DFT results

Compound  Symmetry  Case  Theory  Volume [Å³ per atom]  experimental value
As4 Hg1 Mg1 Si2  I-4, #82  -  WC  24.0  -
Al1 F4 N1 O1  Cmcm, #63  -  r2SCAN+rVV10  11.9  -
Mo1 Ni3  P6_3/mmc, #194  -  r2SCAN  11.6  Mo1 Ni3 (Pmmn): volume = 11.90 Å³/atom (diffraction)
Ga2 Pt9 Ta1  P4/mmm, #123  -  r2SCAN  15.2  -
F1 Lu3 O12 Se4  P6_3, #173  -  r2SCAN  15.0  volume = 14.94 Å³/atom (273 K, diffraction)
Ca5 N2 Sn3 Sr2  Cmmm, #65  -  r2SCAN  25.7  -
ZrCd2  Fddd  -  LDA  20.6  -
ordered Ta0.2Nb0.8As  R-3m, #166  P = 6 GPa  r2SCAN  17.5  -
NiAs-type BaO  -  (10-10) plane strained biaxially by -1%  rigid-ion Morse (force field)  20.7  -
Be1 S2 Se2 Zn3  Cmm2, #35  -  PET-OMat-S (machine-learned potential)  20.2  -
F2 O6 P2 Th1  P-3m1, #164  -  r2SCAN+rVV10  14.0  -
SnCd4S2Te3  I4mm  -  r2SCAN  26.2  -